Within r2SCAN meta-GGA, HgSbF₆ in #132 is found to have a net moment of 0.0 μB/atom.
Ca₂Pd₄InAs₃ in #115 was studied in r2SCAN meta-GGA, where its states at the Fermi level per eV per atom of its element (Ca 3d) equals 0.32, its states at the Fermi level per eV per atom of its element (Pd 4d) equals 0.39, its states at the Fermi level per eV per atom of its element (In 5s) equals 0.11, its states at the Fermi level per eV per atom of its element (In 5p) equals 0.39, its states at the Fermi level per eV per atom of its element (As 4s) equals 0.045 and its states at the Fermi level per eV per atom of its element (As 4p) equals 0.56.
Within r2SCAN meta-GGA, In₃Al₅O₁₂ in #230 (calculated at 600 K) is found to have a median free path (heat carriers) of 11 nm, a median speed (heat carriers) of 3.6 km/s and a median lifetime (heat carriers) of 2.8 ps.
Within r2SCAN meta-GGA, rubidium hydrogen selenate in #1 is found to have a theoretical least direct gap of 4.66 eV.
Na₂CrRh₂Se₆ in #12 was studied in r2SCAN meta-GGA, where its volume equals 22 Å³/atom.
Tb₂PtAl₄Si₂ in #139 was studied in r2SCAN meta-GGA, where its shear modulus equals 65 GPa and its Young's modulus equals 161 GPa.
tetragonal lanthanum oxychloride in #129 was studied in r²SCAN+D4, where its energy of formation equals -3.6 eV/atom. Measurements on LaOCl (P4/nmm) find a formation enthalpy of -1018.8 kJ/mol, or -3.5197 eV/atom (tetragonal, 298 K).
Y₂PdGe₃ in #191 was studied in PBEsol+DMFT at 600 K with a fixed double counting, paramagnetic, where its paramagnet's gap by DMFT equals 0.0 eV, its mass enhancement by DMFT equals 1.00, its electronic heat capacity coefficient γ by DMFT, per formula unit equals 5.5 mJ/(mol K²), its largest instantaneous local moment along one axis by DMFT equals 0.73 μB and its paramagnet's largest lasting local moment along one axis by DMFT equals 0.02 μB. In the lab, Y2PdGe3 (AlB2-derived hexagonal, P6/mmm) shows a band gap of 0 eV (a metal, no gap).
CsK₂PdF₅ in #127 was studied in r2SCAN meta-GGA, where its energy above hull equals 0.0 meV/atom, its cohesive energy equals 3.73 eV/atom and its density equals 4.12 g/cm³.
Mg₂Pt₅Sn in #55 was studied in r2SCAN meta-GGA, where its states at the Fermi level per eV per atom of its element (Pt 5d) equals 0.10, its states at the Fermi level per eV per atom of its element (Sn 5s) equals 0.022 and its states at the Fermi level per eV per atom of its element (Sn 5p) equals 0.16.
CuAl2S3Br in Cm was studied in r²SCAN+D3(BJ), where its mean electronic relative permittivity equals 4.822 and its long-wavelength refractive index (mean over directions) equals 2.196.
Within DFT-LDA, GeSi2 in I-4m2 (-2.4% uniaxial strain along [001]) is found to have an energy relative to the unstrained cell of 4.165 meV/atom and a uniaxial stress, positive in tension of -2.598 GPa.
Mo on Te's site in amorphous TeO2 (mean over sites) was studied in HSE06 hybrid DFT (remark: this method failed its lab check; a learned potential made the glass), where its transition level above valence band (+2/0) equals 2.28 eV, its transition level below conduction band (+2/0) equals 1.64 eV, its transition level above valence band (+1/-1) equals 2.48 eV, its transition level below conduction band (+1/-1) equals 1.44 eV, its transition level above valence band (+2/-1) equals 2.41 eV and its transition level below conduction band (+2/-1) equals 1.51 eV.
Within r2SCAN meta-GGA, Ti₆C₂N in #136 is found to have a phonon-limited resistivity at 300 K of 28 μΩ cm.
Ta₂Ni₃S₈ in #55 was studied in strained cells' levels (r²SCAN, without spin-orbit coupling), where its holes' deformation potential equals 1.6 eV.
Within r²SCAN+rVV10, tetragonal YSi₂(001) with a tetragonal TaO₂(100) overlayer, fit 2 is found to have a work of separation of 1.40 J/m², a shortest distance across of 1.67 Å and a contact potential of 0.407 eV.
Gd2RuB6 in Pbam was studied in r2SCAN meta-GGA, where its states at the Fermi level per eV per atom of its element (Gd 5d) equals 0.11, its states at the Fermi level per eV per atom of its element (Gd 4f) equals 0.009, its states at the Fermi level per eV per atom of its element (Ru 4d) equals 0.13 and its states at the Fermi level per eV per atom of its element (B 2p) equals 0.032.
Within r²SCAN+U, MgMo₂O₅ in #63 is found to have a gap slope with pressure of -14.1 meV/GPa, a theoretical gap slope with log volume of 2.31 eV, a theoretical least direct gap slope with log volume of 2.42 eV, a log moment slope with log volume of 0.24 and a hydrostatic bulk modulus of 164 GPa.
Eu on Pr's site in NaPrO2 in I41/amd (in the growth that favours it most) was studied in r²SCAN with HSE06 band edges, where its formation energy with Fermi level in mid gap equals 0.05 eV.
2H beta-gallium selenide (+1% (101̄0) biaxial strain) was studied in PET-OMat-S+D3(BJ) (machine-learned potential), where its volume equals 25 Å³/atom. When unstrained GaSe (P63/mmc) is measured, the volume is 24.13 Å³/atom (diffraction).
Within r2SCAN meta-GGA, lanthanum silver oxysulfide in #67 (at the lattice parameters of LaAuOS) is found to have a mean distance to the nearest neighbour of 2.388 Å and a mean distance from the Ag site to its 2 nearest neighbours of 2.392 Å.
MnGe(BO₃)₂ in #148 (calculated at 600 K) was studied in r²SCAN+U, where its median free path (heat carriers) equals 17 nm, its median speed (heat carriers) equals 4.2 km/s and its median lifetime (heat carriers) equals 3.8 ps.
VMnFe₄Si₂ in #123 was studied in r2SCAN meta-GGA, where its volume equals 11 Å³/atom.
Ga₂SeS in #164 was studied in HSE06, with r²SCAN's spin-orbit correction, where its theoretical band gap in the cell equals 2.12 eV.
Y₃IrGa₃ in #12 was studied in r2SCAN meta-GGA, where its electrons per atom (filled shells, Ga 4p) equals 2.4 and its band centre from the Fermi level (filled shells, Ga 4p) equals -2.15 eV.
Within r²SCAN+U, TlPuO₃(SeO₃) in #1 is found to have an energy above hull of 240 meV/atom and a density of 6.18 g/cm³.
Within MACE-MPA-0 (machine-learned potential), InGaSb₂ in #21 is found to have an energy of formation of 0.0 eV/atom.
BaPdZnSn₂ in #119 was studied in r2SCAN meta-GGA, where its states at the Fermi level per eV per atom of its element (Ba 5d) equals 0.43, its states at the Fermi level per eV per atom of its element (Pd 4d) equals 0.24, its states at the Fermi level per eV per atom of its element (Zn 3d) equals 0.011, its states at the Fermi level per eV per atom of its element (Sn 5s) equals 0.045 and its states at the Fermi level per eV per atom of its element (Sn 5p) equals 0.44.
Within r²SCAN+U, Co3F8·2H2O in P-1 is found to have an energy above hull of 26 meV/atom and a density of 3.43 g/cm³.
the sodium copper trifluoride(111) surface in #14 (terminated by 2 F, with F beneath) was studied in r2SCAN meta-GGA, where its surface energy equals 0.4 J/m2.
the LaFeRhGe₂(001) surface in #119 (Ge-terminated, with FeRh beneath) was studied in r2SCAN meta-GGA, where its work function equals 4.9 eV.
Within r2SCAN meta-GGA, NaCu₃F₇ in #15 is found to have a rms displacement along one axis at 0 K (Na) of 0.074 Å, a rms displacement along one axis at 0 K (Cu) of 0.044 Å and a rms displacement along one axis at 0 K (F) of 0.067 Å.